Computed values

- B2 PdMg: EAM (force field) volume 18.0 Å³/atom [experiment: volume = 15.19 Å³/atom (diffraction)]